When InAu2AsSe4 (P1) is calculated with DFT-PBEsol, the lowest optical phonon at the zone centre (negative if imaginary) is 25.99 cm⁻¹.

When Na2Pt(OH)6 (P-3) (at 300 K) is calculated with r²SCAN+rVV10, the median free path (heat carriers) is 17 nm, the median speed (heat carriers) is 2.1 km/s and the median lifetime (heat carriers) is 7.4 ps.

When silicon incorporated on the gallium sublattice (SiGa) in Cu3GaAl2Se6 (C2) (in the growth that favours it most) is calculated with r²SCAN with HSE06 band edges (remark: further charges may be stable), the formation energy with Fermi level in mid gap is 0.74 eV.

When AuCuZn2 (Pmmn) (-1.6% biaxial strain in the (001) plane) is calculated with PET-OMat-S (machine-learned potential), the energy relative to the unstrained cell is 2.583 meV/atom and the mean in-plane stress, positive in tension is -1.766 GPa.

We ran DFT-r2SCAN on Ta2ZnC (P6_3/mmc) (remark: metallic, and in good metals electrons carry most of the heat) and found that its bulk over shear modulus is 1.79, its longitudinal sound speed is 5.17 km/s, its transverse sound speed is 2.92 km/s, its mean sound speed is 3.25 km/s, its Debye temperature is 400 K and its minimum lattice thermal conductivity is 1.0 W/(m K).

In experiments on CuSbS2 (Pnma), the smallest direct gap is 1.41 eV (orthorhombic chalcostibite, powder, UV-VIS-NIR diffuse reflectance). When chalcostibite CuSbS2 (Pnma) is calculated with B3LYP, the calculated least direct gap is 1.79 eV.

We ran DFT-r2SCAN on SnN2I2 (C2/m) and found that its r2SCAN gap without the coupling is 2.37 eV.

When Au5Si (Amm2) is calculated with DFT-r2SCAN, the density of states within about 0.2 eV of the Fermi level is 0.288 states/eV per atom.

When InBi4 (C2/m) is calculated with r²SCAN+rVV10, the elastic constant (C55) is 7.1 GPa, the elastic constant (C66) is 6.0 GPa and the elastic constant (C35) is -2.8 GPa.

We ran DFT-r2SCAN on Ag3PS3 (C2/c) and found that its nearest neighbours (P–S) is 2.10 Å, its nearest neighbours (Ag–P) is 2.45 Å and its nearest neighbours (Ag–S) is 2.48 Å.

We ran DFT-r2SCAN on Fe3Co4Zn (P4/mmm) and found that its resistivity times mean free path along worst axis is 12.0 ×10⁻¹⁶ Ω m² and its spin polarisation of current is 94 %.

When Sr2PtSe (R-3m) is calculated with DFT-r2SCAN (remark: doubtful: two programs disagree under PBEsol), the formation energy is -1.5 eV per atom.

When ordered Cs0.5RbNa1.5P (R-3m) is calculated with DFT-r2SCAN, the lowest optical phonon at the zone centre (negative if imaginary) is -30.95 cm⁻¹.

We ran r²SCAN + SOC on Ba4CeV3O12 (Im-3m) and found that its orbital moments (spins along a, Ce) is -0.034 μB and its orbital moments (spins along a, V) is -0.023 μB.

We ran DFT-r2SCAN on the (01-12) surface of skutterudite Co2Ge3S3 (R-3) (ending in S over Ge, from the bulk band edges) and found that its surface ionization energy is 4.8 eV.

When Cu2MnGaSe4 (I-42m) (at 300 K) is calculated with DFT-r2SCAN, the frequency below which heat is carried in 100 nm grains (50%) is 49 cm-1 and the frequency below which heat is carried in 100 nm grains (90%) is 109 cm-1.

We ran r²SCAN+rVV10 on zircon-type HfSiO4(101)/bcc Ta(110) (remark: this method missed its lab check) and found that its electronic permittivity of the film along the normal is 3.77.

We ran r²SCAN+U+rVV10 on MnGe2Cl6 (C2/m) and found that its net magnetic moment is 0.0 μB per atom.

We ran DFT-r2SCAN on BaGaSi (P6_3/mmc) and found that its mean interband ε2 from 800 to 2500 nm is 7.7.

We ran HSE06+BSE on gurimite (Ba3V2O8) (+1.5% uniaxial strain along [1-100], other dimensions held) (remark: doubtful: the result may have an error that comes from the set-up or the analysis) and found that its energy of the lowest bright exciton is 3.983 eV.

We ran DFT-r2SCAN on La2Pt4InPb3 (P-4m2) and found that its volume is 24 Å³ per atom.

When Au7ZnAl2 (I4/mmm) is calculated with DFT-r2SCAN, the bulk modulus is 127 GPa.

We ran DFT-r2SCAN on Ti4Pt5Al (P4/mmm) and found that its field gradient Vzz (Al) is -1.59 ×10²¹ V/m², its field gradient's asymmetry (Al) is 0.00, its quadrupole coupling size (Al) is 5.63 MHz and its highest NQR line (Al) is 1.69 MHz.

We ran DFT-r2SCAN on a (110)-oriented surface of CuSO4 (Pnma) (O-terminated, with 2 O beneath, from the bulk band edges) and found that its surface electron affinity is 6.7 eV.